rVV10 run on TeBr3 (Cm), under 0.5 GPa pressure finished: minimum optical phonon frequency ω_min at the Γ point (imaginary modes negative) = 34.50 cm⁻¹
r2SCAN run on CsInMo2O8 (P-3m1) finished: CBM effective mass = 5.20 mₑ
r²SCAN with HSE06 band edges run on crystalline Os3Ta on amorphous HfO2 with 2 O/nm² between them (remark: a learned potential made the glass; doubtful) finished: Schottky barrier to the valence band = 3.311 eV
HSE06+BSE run on Sr2AgO2Br (R-3m) finished: ground-state direct-exciton binding energy = 1.345 eV, first bright exciton energy EX = 3.346 eV, BSE refractive index at 589 nm = 2.068
r²SCAN+rVV10 run on C7H6CoN4 (C2/c) finished: elastic constant C44 = 3.7 GPa, elastic constant C55 = 10.9 GPa, elastic constant C66 = 3.4 GPa, elastic constant C15 = 4.8 GPa, elastic constant C25 = 4.5 GPa, elastic constant C35 = 0.2 GPa
HSE06 run on NaAlH4 (I41/a) finished: computed band gap Eg = 5.8 eV
DD-RSH-CAM run on cubic La2O3 (Ia-3), S on O's site (remark: further charges may be stable) finished: ZPL energy for hole capture by the -1 charge state = 5.46 eV, lattice relaxation energy for hole capture by the -1 charge state = 0.90 eV, average vibrational quantum for hole capture by a center of charge -1 = 47 meV, Huang–Rhys factor S (lower bound, hole capture, q = -1) = 19.2, classical hole capture barrier (q = -1) = 5.74 eV, photoluminescence peak energy for radiative recombination of a valence-band hole with the defect in charge state -1 = 4.55 eV
r2SCAN run on Ba3SiO5 (P-43m) finished: maximum longitudinal piezoelectric coefficient e33* = 0.84 C/m², maximum longitudinal piezoelectric strain constant = 11.2 pC/N, largest shear piezoelectric strain coefficient = 19.5 pC/N, magnitude of the hydrostatic piezoelectric coefficient dh = 0.0 pC/N, longitudinal g_max = 77.4 mV m/N, (k_t²)_max = 3.9 %
r2SCAN run on Cu2ZnSiSe2S2 (Pc), (10-1) facet finished: γ_surf = 0.5 J m-2
r2SCAN run on BaCaZnO3 (Cmcm) finished: magnitude of e²qQ/h at the Ca site = 1.72 MHz, highest pure quadrupole resonance frequency of calcium = 0.355 MHz, zinc electric field gradient (Vzz) = -5.32 ×10²¹ V/m², ηQ(Zn) = 0.13, magnitude of e²qQ/h at the Zn site = 15.7 MHz, highest pure quadrupole resonance frequency of zinc = 4.69 MHz
r2SCAN run on Cu2Sc2O5 (Pna21) finished: Cu 3d electron count per atom (filled states) = 9.2, copper 3d band centre (filled states only, valence band top at zero) = -2.33 eV, Sc 3d electron count per atom (filled states) = 1.2, scandium 3d band centre (filled states only, valence band top at zero) = -3.84 eV, O 2p electron count per atom (filled states) = 5.1, oxygen 2p band centre (filled states only, valence band top at zero) = -3.47 eV
r2SCAN run on PdPt3Ag2 (P-3m1) finished: Re εr at 633 nm wavelength = -14, Im(ε) at 633 nm = 18
HSE06 run on BaAu2P4 (Fddd), point defect H_i finished: (+1/0) donor level above the valence band = 0.67 eV, (+1/0) donor level below the conduction band = 0.01 eV
r²SCAN+U run on Fe2ScF9 (P-3m1) finished: mean atomic volume = 15 Å^3/atom
r²SCAN+rVV10 run on R-3m PdCoO2(0001) grown on Pnma GdGaO3(001) finished: shortest nearest-neighbor distance across the interface = 1.98 Å, interface dipole barrier = -0.29 eV
r2SCAN run on YCuSe2 (P-421m) finished: ΔE_hull = 57 meV/atom, atomisation energy per atom = 4.64 eV per atom, theoretical density = 5.53 g/cm3 [observed: YCuSe2 (trigonal, P-3): density = 5.57 g/cm³ (X-ray)]
r²SCAN+DMFT at 600 K with no U on the anions run on HfVO4 (C2/m) finished: photon energy at which an insulator's DMFT absorption coefficient reaches 5 μm⁻¹ = 3.8 eV, DMFT-calculated solar absorptivity at a film thickness of 200 nm = 26.7 %, optical absorption coefficient α at λ = 633 nm (DMFT) = 1.1 per μm, DMFT reflectance at 633 nm = 13 %
r²SCAN+rVV10 run on Hg3Te2Se (Imm2), (100) facet finished: γ_surf = 0.3 J m-2
r²SCAN+rVV10 run on Pd(AsF6)2 (P-1) finished: effective hole mass at 19 degrees from the direction perpendicular to the a–c plane = 7.0 mₑ, hole eff. mass (7° from a) = 26 mₑ
r²SCAN+U run on Rb2PuBr4Cl2 (C2/m) finished: absolute local spin moment on Pu including SOC = 3.71 Bohr magnetons
r2SCAN run on La3Pt8Sb (R3m) finished: unscreened Drude ħω_p = 2.43 eV, lowest principal unscreened plasma frequency = 2.21 eV, energy of the lowest plasmon mode = 12.55 eV, solar absorptance at zero transmittance = 45 %, T_lum (film thickness 10 nm) = 20 %, width of the hyperbolic frequency range = 0.00 eV
r²SCAN+rVV10 run on La3BiS2 (P-3m1) finished: B0 = 73 GPa
OFR2 run on C18H12N2Se2 (P-1) (remark: doubtful: the result may owe much to the strain of another method's geometry) finished: computed band gap Eg = 0.0 eV
HSE06 + SOC run on NaGe2N3 (Cmc21), holes finished: Seebeck coefficient at 900 K and a carrier concentration of 1e+18 cm⁻³ = 850 μV/K, Seebeck coefficient at 900 K and a carrier concentration of 1e+19 cm⁻³ = 652 μV/K, Seebeck coefficient at 900 K and a carrier concentration of 1e+20 cm⁻³ = 453 μV/K, Seebeck coefficient at 900 K and a carrier concentration of 1e+21 cm⁻³ = 256 μV/K
r²SCAN+rVV10 run on (TiO2)0.85(TeO2)0.15 glass (remark: a learned potential made the glass) finished: mass per unit volume = 4.20 g/cm3
HSE06 run on V5Cr3, (110) film, about 8 Å thick finished: D(E) averaged from about 0.2 eV below to about 0.2 eV above EF = 0.672 states/eV per atom
HSE06 run on Cd2ZnSe3 (Imm2) finished: computed band gap Eg = 1.7 eV [observed: Cd2ZnSe3 (alloy, P63mc): band gap = 1.99 eV (295 K, photoluminescence)]
r²SCAN+U run on CaFe4(PO4)4 (P1) finished: computed lowest direct bandgap = 1.23 eV
MACE-MPA-0 (machine-learned potential) run on MgCd2Sc6In3 (C2/m) finished: formation energy = -0.3 eV per atom
r²SCAN + SOC run on BaAg2GeSeS3 (Cm), holes (remark: The undoped crystal's own electrons and holes change the coefficient by 10 μV/K or more up to 10¹⁸ per cm³ at 900 K, and the second set's often at heavier doping and lower temperature too. Those values hang on the gap, and on giving electrons and holes the same relaxation time. r2SCAN usually makes a gap too narrow. HSE06 gives these bands a gap of 1.44 eV) finished: max. power factor/τ (Seebeck magnitude ≥ 100 μV/K, T = 300 K) = 3.1 ×10¹⁰ W/(m K² s), max. power factor/τ (Seebeck magnitude ≥ 100 μV/K, T = 600 K) = 8.5 ×10¹⁰ W/(m K² s), max. power factor/τ (Seebeck magnitude ≥ 100 μV/K, T = 900 K) = 20 ×10¹⁰ W/(m K² s)
HSE06 run on MnCu4S5 (I-4), -1% biaxial strain in the (001) plane finished: total magnetic moment per atom = 0.1 μB/atom
r²SCAN+rVV10 run on AuSb (Cmcm) finished: dNN(Au–Sb) = 2.73 Å